- orthorhombic Cr$_2$TiN$_3$ [Immm]: GGA-PBE density 5.91 g/cm³, decomposition energy (negative if stable) 51 meV/atom, cohesive energy per atom 5.76 eV/atom, Fermi-level density of states 0.40 per eV per atom
- La2CoSi3 [P6/mmm]: r2SCAN meta-GGA density 5.57 g/cm³, cohesive energy per atom 5.17 eV/atom, Fermi-level density of states 0.45 per eV per atom
- hexagonal NbWSe$_4$ [P$\bar{6}$m2]: LAK density of electronic states g(E) within roughly 0.4 eV on either side of the Fermi level 0.378 states/eV per atom
- orthorhombic GdRuO$_3$ [Pnma]: r2SCAN meta-GGA density 8.69 g/cm³, decomposition energy (negative if stable) 65 meV/atom, cohesive energy per atom 6.15 eV/atom, Fermi-level density of states 0.36 per eV per atom
- GeSSe [P3m1], sheet, 1 layer: PBE+D3(BJ) cleaving energy 0.4 J/m^2
- rhombohedral NaLi$_2$AlH$_6$ [R3]: r2SCAN meta-GGA calculated electronic band gap 4.0 eV
- tetragonal Li$_2$SrAg$_2$ [I4/mmm]: GGA-PBEsol resistivity of a square wire of width 8 nm at 300 K 13.7 μΩ cm
- ArNiF4 [P-1]: r2SCAN+rVV10 density 3.18 g/cm³, decomposition energy (negative if stable) 37 meV/atom, cohesive energy per atom 2.73 eV/atom
- tetragonal K$_2$HCl [P4/mmm]: r2SCANh (remark: doubtful: it includes the strain energy of another functional's geometry) ΔH$_{mix}$ relative to KCl (Fm$\bar{3}$m) and KH (Fm$\bar{3}$m) 33.74 meV/atom
- cassiterite (tin(IV) oxide), -1% biaxial strain in the (001) plane: revTPSS volume per atom 12 Å³/atom; vs measured: unstrained SnO2 (P42/mnm): volume 11.92 Å³/atom (diffraction)
- tetragonal Li$_4$LaMg$_4$Al$_4$ [I4/mmm]: GGA-PBE density 2.37 g/cm³, cohesive energy per atom 2.49 eV/atom, Fermi-level density of states 0.48 per eV per atom
- tetragonal Li$_5$Nd$_4$C [I4mm]: r2SCAN+rVV10 density 4.06 g/cm³, Fermi-level density of states 0.637 per eV per atom